MgBaSe₂ (space group R3m) by MS2 → enthalpy of formation -1.65 eV atom⁻¹
BaMgRhAl2 (space group P4/mmm) by r2SCAN → enthalpy of formation -0.51 eV atom⁻¹
KLa2Te3 (space group P63/mmc) by r²SCAN+rVV10 → enthalpy of formation -1.76 eV atom⁻¹
Be₃MgPo₂Te₂ (space group P4̄m2) by r²SCAN+rVV10 → enthalpy of formation -0.40 eV atom⁻¹
Al3NiRu (space group P3m1) by MS0 → enthalpy of formation -0.55 eV atom⁻¹
Cr2MnC2 (space group Cmcm) by r2SCAN → enthalpy of formation 0.04 eV atom⁻¹
Co2TiSi (space group Fm-3m) by r2SCAN → enthalpy of formation -0.69 eV atom⁻¹ [expt.: formation enthalpy = -245 kJ/mol, or -0.636 eV per atom (at 298 K, by direct synthesis calorimetry)]
cubic ZrO₂ by r²SCAN+D4 → enthalpy of formation -3.75 eV atom⁻¹ [expt.: ZrO2 (α, P21/c): formation enthalpy = -1097.5 kJ/mol (298 K)]
K3Ag2 (space group C2/c) by r2SCAN → enthalpy of formation 0.07 eV atom⁻¹
Ru5Ge2Si3 (space group P2/m) by WC (remark: doubtful: it includes the strain energy of another functional's geometry) → enthalpy of formation -0.51 eV atom⁻¹
Ni₄PdCo (space group C2/m) by PBEsol → enthalpy of formation 0.05 eV atom⁻¹
Al₂CaGe₂ (space group P3̄m1) by r2SCAN → enthalpy of formation -0.48 eV atom⁻¹